First-principles data

Fdd2 TiP2S6(110) on Cmc21 Ag2GeS3(100) by r²SCAN+rVV10 with HSE06 band edges -> valence band lineup (film measured from the substrate) -0.99 eV, conduction band lineup (film measured from the substrate) -0.28 eV
Rb3ScTh2Te6 [C2/m] by r²SCAN+rVV10 -> average volume per atom 36.5 Å^3/atom
ludlockite PbFe4As10O22, -1% biaxial strain in the (001) plane by rVV10 (remark: not the ground state; without LO-TO splitting) -> highest phonon wavenumber at q = 0 (without LO–TO splitting) 726 cm-1
CsKNaI3 [P2_1/m] by r²SCAN+rVV10 -> average volume per atom 44.5 Å^3/atom
Mg2NiCu3 [R-3m] by GGA-PBEsol -> formation energy per atom -0.15 eV per atom
Sr2MgPtO6 [Fm-3m] by r2SCAN meta-GGA -> ωp 1.97 eV, root mean square (RMS) electron velocity on the Fermi surface 2.43 ×10⁵ m/s, figure of merit ρ0λ 31.2 ×10⁻¹⁶ Ω m²
hexagonal lanthanum(0001)/calcium sulfate (001) interface by r²SCAN+rVV10 with HSE06 band edges (remark: this method failed a lab check: a barrier's change between two metals on one substrate) -> n-type SBH 2.05 eV, p-type SBH 6.17 eV
o'-P2O5 [Pnma] by r²SCAN+rVV10 -> u_rms(P) along a at 298 K 0.080 angstrom, rms displacement u_rms of P along [010] at T = 298 K 0.063 angstrom, r.m.s. amplitude of thermal vibration of P along the c-axis at T = 298 K 0.073 angstrom, u_rms(O) along a at 298 K 0.099 angstrom, rms displacement u_rms of O along [010] at T = 298 K 0.091 angstrom, r.m.s. amplitude of thermal vibration of O along the c-axis at T = 298 K 0.096 angstrom
disilicon dinitride oxide (100)/niobium pentoxide (100) interface by r²SCAN+rVV10 -> d_min (film–substrate) 1.63 angstrom
La4Ir4NiPd [C2/m] by SevenNet-0 (machine-learned potential) -> formation energy per atom -0.62 eV per atom
Au8Sn2Si [C2/m], 119Sn Mössbauer spectrum by r2SCAN meta-GGA -> Sn isomer shift relative to CaSnO3 or SnO2 2.44 mm/s, QS(Sn) -0.50 mm/s, Vzz(Sn) 5.88 ×10²¹ V/m², Sn quadrupolar asymmetry parameter ηQ 0.35
YZr2Ru [Immm] by r2SCAN meta-GGA -> per-atom electron population of the occupied Y(4d) states 2.1, DOS-weighted average of E − EF over occupied Y 4d states -1.83 eV, per-atom electron population of the occupied Zr(4d) states 3.0, DOS-weighted average of E − EF over occupied Zr 4d states -1.74 eV, per-atom electron population of the occupied Ru(4d) states 7.4, DOS-weighted average of E − EF over occupied Ru 4d states -2.45 eV
ScCo2Sb [Fm-3m] by r2SCAN meta-GGA -> absolute local spin moment on Sc including SOC 0.21 Bohr magnetons, absolute local spin moment on Co including SOC 1.27 Bohr magnetons, total spin magnetic moment with spin-orbit coupling 2.00 μB per formula unit
Ti3TaTl2C2 [P3m1], at 1.5 GPa by optB86b-vdW -> DOS within ~0.2 eV of EF 0.383 states/eV per atom
MnNiP [P-62m] by r2SCAN meta-GGA -> highest phonon frequency ω_max 411 cm-1, phonon band centre 229 cm-1, equivalent Debye temperature for the first phonon frequency moment 438 K, maximum phonon gap 16 cm-1, ZPE 42.5 meV per atom, cV(298 K) 0.463 J/g·K
pyrochlore Lu2V2O7 by PBEsol+U -> wavenumber of the highest-lying longitudinal polar phonon 683 cm-1
CaMnCoGe2 [I-4m2] by r2SCAN meta-GGA -> mean Ca Bader volume 13.4 Å³, mean Mn Bader volume 13.6 Å³, mean Co Bader volume 15.4 Å³, mean Ge Bader volume 22.1 Å³
C12H12AgN3O5 [P-1] by r²SCAN+rVV10 -> elastic constant C44 5.4 GPa, elastic constant C55 14.0 GPa, elastic constant C66 10.5 GPa, elastic constant C14 -1.5 GPa, elastic constant C15 3.5 GPa, elastic constant C16 -4.8 GPa
TlF [Cmcm] by rev-vdW-DF2 -> average volume per atom 23.1 Å^3/atom; vs expt.: TlF (Pma2): volume = 20.52 Å³/atom (diffraction)
Re2PCl13 [P2_1/m] by r²SCAN+rVV10 -> average volume per atom 25.7 Å^3/atom
Sc11Pt4Au9 [Cmmm] by r2SCAN meta-GGA -> bulk resistivity times mean free path along the axis where the product is largest 19.7 ×10⁻¹⁶ Ω m²
ScMn2GeC [Cmcm] by r2SCAN meta-GGA -> Vzz(C) -2.12 ×10²¹ V/m², C quadrupolar asymmetry parameter ηQ 0.04
Cu6Au12Ge [R-3] by r2SCAN meta-GGA -> formation energy per atom 0.02 eV per atom
Sc4CTe2S [P2/m] by r2SCAN meta-GGA -> spectral position of the reflectivity minimum 660 nm, dip reflectance 31 %
ZrAgAl [Cmcm], (100) surface, 9.3 Å film by r²SCAN-L -> DOS within ~0.2 eV of EF 0.545 states/eV per atom
Sc8Ti [I4/mmm] by r2SCAN meta-GGA -> volumetric mass density 3.10 g/cm^3
glaserite-type Tl2MoO4 by r²SCAN+rVV10 -> formation energy per atom -1.67 eV per atom
LuRhO3 [Pnma] by r2SCAN meta-GGA -> Fröhlich α (electrons) 2.51, conduction-band polaron binding energy 105 meV, polaron effective mass m*p (electron) 5.8 m0, effective LO phonon energy ħω_LO 41 meV
Cu3Ag4 [I4/mmm] by r2SCAN meta-GGA -> per-atom electron population of the occupied Cu(3d) states 9.8, DOS-weighted average of E − EF over occupied Cu 3d states -2.67 eV, per-atom electron population of the occupied Ag(4d) states 9.9, DOS-weighted average of E − EF over occupied Ag 4d states -4.99 eV
NbCoTe2 [P3m1] by r²SCAN+D3(BJ) -> average volume per atom 23.5 Å^3/atom; vs expt.: NbCoTe2 (Cmce): volume = 22.05 Å³/atom (diffraction)
Pb2HfTiO6 [I4mm] by r2SCAN meta-GGA -> magnetic moment 0.00 μB/atom
Na3LaO3 [Pm-3m] by r²SCANh -> ε(0) 11.9